DFT results

1. AgPtAsO6 in P-31c: r²SCAN average volume per atom 11.3 Å³ per atom
2. intermetallic Rh<sub>2</sub>NiAl in P4/mmm: PBEsol (remark: doubtful: the average over energy may be far from the value at the Fermi level itself, and can even change the other way) average DOS within approximately ±0.4 eV of the Fermi level 1.004 states/eV per atom
3. intermetallic TaNi<sub>4</sub>Ga in C2/m: r²SCAN average QTAIM charge of Ta 1.21 e, average QTAIM charge of Ni -0.36 e, average QTAIM charge of Ga 0.22 e
4. NaLi2CrO4 in I-42m, at 10 GPa: PBEsol magnetic moment 0.12 Bohr magnetons per atom
5. CoRhAs<sub>2</sub> (cobalt rhodium arsenide) in P2<sub>1</sub>/m: r²SCAN formation enthalpy -0.36 eV/atom
6. MnGeO<sub>3</sub> ilmenite: r²SCAN+U volume V at room temperature 10.59 Å³ per atom, density at room temperature 5.51 g/cc, B<sub>static</sub> 181 GPa, inverse compressibility at 0 K 176 GPa; vs expt.: MnGeO3 (Pbca): volume 12.07 Å³/atom (diffraction); MnGeO3 (orthopyroxene, Pbca): density 4.777 g/cm³ (calculated from lattice constants, X-ray diffraction)
7. TeO<sub>2</sub> in C2: PBEsol calculated E<sub>g</sub>^dir 2.725 eV; vs expt.: TeO2 (alpha-TeO2 (paratellurite), P41212): smallest direct gap 3.79 eV (powder, diffuse reflectance spectroscopy)
8. CsPt2Se3 in R-3m: r²SCAN+SOC (remark: The undoped crystal's own electrons and holes change the coefficient by 10 μV/K or more up to 10¹⁹ per cm³ at 900 K, and the second set's often at heavier doping and lower temperature too. Those values, of which some even have their sign reversed, hang on the gap, and on giving electrons and holes the same relaxation time. r2SCAN usually makes a gap too narrow. HSE06 gives these bands a gap of 1.59 eV) S<sub>undoped</sub>(600 K) with DOS scattering -871 uV/K, S<sub>undoped</sub>(900 K) with DOS scattering -597 uV/K